{"compound": "YNaO2", "space_group": "R-3m", "system": "on the lattice of YCuO2", "method": "r2SCAN", "lowest zone-centre optic mode frequency (negative when imaginary) [1/cm]": -194.2, "mean high-frequency relative permittivity": 3.517, "orientationally averaged refractive index in the long-wavelength limit": 1.875, "signed birefringence (nε − nω)": -0.275}
{"compound": "ZnSiAs2(100) on AlGaAs2(001) [zincblende (100)], fit 4", "method": "r2SCAN+rVV10 with HSE06 band edges", "remark": "not checked against measurements", "valence band lineup (ZnSiAs2 measured from AlGaAs2) [eV]": 0.16, "conduction band lineup (ZnSiAs2 measured from AlGaAs2) [eV]": 0.10}
{"compound": "TiMnRu2", "space_group": "P4/mmm", "method": "r2SCAN", "ε2 at 0.5 eV excluding the intraband (Drude) term": 59, "ε2 at 0.75 eV excluding the intraband (Drude) term": 35, "ε2 at 1 eV excluding the intraband (Drude) term": 26, "ε2 at 1.25 eV excluding the intraband (Drude) term": 28, "ε2 at 1.5 eV excluding the intraband (Drude) term": 24, "ε2 at 2 eV excluding the intraband (Drude) term": 30}
{"compound": "stibnite Sb2S3", "space_group": "Pnma", "system": "Te on Sb's site, site 4c at 0.03 0.25 0.17", "method": "r2SCAN+rVV10 with HSE06 band edges", "full width at half maximum of the emission band at 300 K for electron capture at charge 0 [eV]": 0.38}
{"compound": "ZrAu", "space_group": "P4/nmm", "system": "substitutional In impurity at the Au site, 1 in 16", "method": "r2SCAN+SOC", "remark": "doubtful: it includes the strain energy of another functional's geometry", "substitution energy E_sub [eV]": 0.79}
{"compound": "MgNiTi2O6", "space_group": "R3", "method": "r2SCAN+U", "average electron effective mass [m_e]": 9.10}
{"compound": "La3GaO6", "space_group": "Cmc21", "method": "r2SCAN", "avg. on-site spring constant k of La [N/m]": 199, "avg. on-site spring constant k of Ga [N/m]": 343, "avg. on-site spring constant k of O [N/m]": 149}
{"compound": "V3OF11", "space_group": "P1", "method": "r2SCAN+U+rVV10", "mean V Bader volume [Å³]": 6.5, "mean O Bader volume [Å³]": 13.4, "mean F Bader volume [Å³]": 13.5}
{"compound": "Ca3Al2Si3O12", "space_group": "Ia-3d", "system": "B on Si's site", "method": "r2SCAN with HSE06 band edges", "remark": "further charges may be stable", "ZPL of the conduction-band-to-defect transition (initial charge state 0) [eV]": 5.18, "relaxation energy E_rel (electron capture, initial charge 0) [eV]": 1.52, "average phonon energy for electron capture in charge state 0 [meV]": 79, "lower bound to the Huang-Rhys S factor for electron capture at a centre in charge state 0": 19.3, "configuration-coordinate crossing-point barrier for electron capture by the 0 charge state [eV]": 2.21, "emission peak energy for radiative electron capture in charge state 0 [eV]": 3.67}
{"compound": "Tm5MgIn3 (10-12) surface", "space_group": "P63/mcm", "method": "r2SCAN", "surface energy [J/m2]": 1.21}
{"compound": "AgPdTe3", "space_group": "P-1", "method": "HSE06", "bandgap calculated with spin–orbit coupling (SOC) [eV]": 0.00}
{"compound": "Mg2CoIr5B2", "space_group": "P4/mbm", "method": "r2SCAN", "ρ [g/cm3]": 14.16, "E_compound − E_competing phases [meV per atom]": -34, "E_coh [eV per atom]": 6.05, "D(EF) [per eV per atom]": 0.35}
{"compound": "cubic perovskite calcium titanate", "experiment": "CaTiO3 (perovskite, Pnma): formation enthalpy -1661 kJ/mol (298.15 K)", "method": "PET-MAD (a learned potential that was trained on r2SCAN), at its own relaxed structure and not DFT's", "enthalpy of formation [eV per atom]": -3.40}
{"compound": "SmMgGa", "space_group": "P-62m", "experiment": "volume 23.43 Å³/atom (diffraction)", "method": "r2SCAN", "cell volume per atom [Å3/atom]": 23.4}
{"compound": "PbSnTe2", "space_group": "P1", "method": "rev-vdW-DF2", "ρ [g/cm3]": 7.342, "average nearest-neighbour interatomic distance [Å]": 2.993, "lattice parameter a [Å]": 8.111, "unit cell dimension b [Å]": 8.117, "unit-cell parameter c [Å]": 9.043}
{"compound": "Ag2Ga2Bi", "space_group": "I4/mmm", "method": "r2SCAN", "real part of the dielectric function at 633 nm": -22, "Im(ε) at 633 nm": 26}
{"compound": "Ba3Ag4Ge4", "space_group": "Immm", "method": "r2SCAN", "stiffness coefficient c44 [GPa]": 23.9, "stiffness coefficient c55 [GPa]": 27.9, "stiffness coefficient c66 [GPa]": 23.0}
{"compound": "Ni6OF11", "space_group": "Amm2", "method": "r2SCAN+U", "valence band effective density of states Nv at 300 K [cm^-3]": 1.3e+20, "separation of the two highest valence bands in the VBM spin channel [eV]": 0.33, "energy distance to the opposite-spin VBM [eV]": 0.67}
{"compound": "Rb2PdRh2S4", "space_group": "Fmmm", "method": "r2SCAN", "convex hull distance ΔE_hull [meV per atom]": 27, "E_coh [eV per atom]": 3.96, "ρ [g/cm3]": 4.65}
{"compound": "SrMgAgAl2", "space_group": "Imm2", "system": "neutral antisite Mg on the Sr sublattice, 25-atom cell", "method": "mBEEF", "electronic DOS in a window of about ±0.4 eV centered on the Fermi energy [states/eV per atom]": 0.433}
{"compound": "Rh(001) on CaTiO3(100) (orthorhombic perovskite structure)", "method": "r2SCAN+rVV10 with HSE06 band edges", "Ec − EF at the interface [eV]": 0.47}
{"compound": "Pd8Ge2As", "space_group": "Immm", "method": "r2SCAN", "ε2 at 3 eV excluding the intraband (Drude) term": 11, "ε2 at 5 eV excluding the intraband (Drude) term": 6.5}
{"compound": "BaPdHgIn", "space_group": "R3m", "method": "HSE06", "lowest zone-centre optic mode frequency (negative when imaginary) [1/cm]": 46.89}
{"compound": "C3Br5AuClN", "space_group": "P21/m", "method": "HSE06+D3", "average nearest-neighbour interatomic distance [Å]": 1.738, "mean first-shell distance at the Br site [Å]": 1.937}